How well do first-principles methods describe zinc-blende ZnS (F-43m)?

Thermal expansion at 300 K: calculated: DFT-PBEsol 6.495 10⁻⁶/K; r2SCAN+rVV10, quasi-harmonic to first order 6.6 10⁻⁶/K; fully quasi-harmonic phonons in HSE06 (with r2SCAN's k-mesh correction) 7.4 10⁻⁶/K; PET-OMAD-S (machine-learned potential) 6.282 10⁻⁶/K; DFT-r2SCAN 7.1 10⁻⁶/K; first-order quasi-harmonic phonons in HSE06 (with r2SCAN's k-mesh correction) 7.2 10⁻⁶/K; DFT (LDA) 5.695 10⁻⁶/K; PBEsol, quasi-harmonic to first order 6.9 10⁻⁶/K; DFT-PBE 7.591 10⁻⁶/K; r2SCAN, quasi-harmonic to first order 7.1 10⁻⁶/K; r2SCAN+rVV10 6.7 10⁻⁶/K | expt.: 6.3 10⁻⁶/K (273 K, multispectral grade); 6.71 10⁻⁶/K (300 K, handbook value); 6.2 10⁻⁶/K (zincblende, 300 K)
Heat capacity at 300 K: calculated: DFT (LDA) 44.76 J/(K mol ZnS); DFT-PBE 45.6 J/(K mol ZnS); DFT-r2SCAN 45.2 J/(K mol ZnS); r2SCAN+rVV10, quasi-harmonic to first order, at constant pressure, with the electrons' part, if any 45.2 J/(K mol ZnS); first-order quasi-harmonic phonons in HSE06 (with r2SCAN's k-mesh correction) 45.4 J/(K mol ZnS); PET-OMAD-S (machine-learned potential) 45.22 J/(K mol ZnS); PBEsol, quasi-harmonic to first order, at constant pressure, with the electrons' part, if any 45.2 J/(K mol ZnS); DFT-PBEsol 45.18 J/(K mol ZnS); r2SCAN, quasi-harmonic to first order, at constant pressure, with the electrons' part, if any 45.2 J/(K mol ZnS) | expt.: 46.02 J/(mol K) (heat capacity, sphalerite, 298 K)
Lattice constant a: calculated: DFT-r2SCAN 5.387 Å; r2SCAN+D4 5.369 Å; vdW-DF2 5.575 Å; B3LYP 5.496 Å; vdW-DF-cx 5.373 Å; DFT-PBE 5.445 Å; DFT-PBEsol 5.357 Å; revPBE+D3 5.352 Å; optB86b-vdW 5.403 Å; PBE0 5.421 Å; DFT-HSE06 5.425 Å; revTPSS 5.413 Å; RPBE 5.511 Å; HSE06+D3 5.359 Å | expt.: 5.41 Å (cubic, 300 K)
LO phonon: calculated: DFT-PBEsol 339 cm⁻¹; DFT-PBE 327 cm⁻¹; PBE+D3 340 cm⁻¹; revPBE 320 cm⁻¹; B3LYP 334 cm⁻¹; DFT-HSE06 345 cm⁻¹; r2SCAN+D3 348 cm⁻¹; revPBE+D3 348 cm⁻¹; DFT-r2SCAN 342 cm⁻¹; HSEsol 353 cm⁻¹; PBE0 347 cm⁻¹; r2SCAN+rVV10 347 cm⁻¹; r2SCAN0 355 cm⁻¹; DFT (LDA) 348 cm⁻¹ | expt.: 352 cm⁻¹ (zincblende, 298 K); 349 cm⁻¹ (cubic)
Formation energy: calculated: SevenNet-l3i5 (machine-learned potential) -0.819 eV/atom; OFR2 -0.877 eV/atom; DFT-PBE -0.822 eV/atom; DFT-PBEsol -0.822 eV/atom; PBEsol+D3 -0.805 eV/atom; BEEF-vdW, with its ensemble's spread -0.845 eV/atom; WC -0.909 eV/atom; DFT-HSE06 -0.972 eV/atom; DFT-r2SCAN -0.983 eV/atom; PBE0 -0.982 eV/atom; BEEF-vdW -0.845 eV/atom; the RPA on formation and cohesion (on r2SCAN's orbitals) -1.03 eV/atom; DFT (LDA) -0.877 eV/atom; PBEsol+D3(BJ) -0.879 eV/atom | expt.: -206 kJ/mol, or -1.068 eV/atom (formation enthalpy, zincblende, 298.15 K); -205.98 kJ/mol, or -1.0674 eV/atom (formation enthalpy, 298 K, more stable of two crystalline forms); -202.9 kJ/mol, or -1.051 eV/atom (formation enthalpy, sphalerite, 298 K)
Young's modulus: calculated: PW91 86.95 GPa; SevenNet-l3i5 (machine-learned potential) 78.26 GPa; DFT (LDA) 97.3 GPa; PBE+D3 87.2 GPa; PET-OMat-S (machine-learned potential) 86.64 GPa; DFT-PBEsol 90.6 GPa; r2SCAN+D3 93.7 GPa; DFT-r2SCAN 93 GPa; revPBE 83 GPa; AM05 91.39 GPa; RPBE 81.9 GPa; DFT-PBE 85.44 GPa; vdW-DF-cx 87.3 GPa; DFT-HSE06 90 GPa | expt.: 74.5 GPa (Cleartran grade); 75 GPa (zincblende)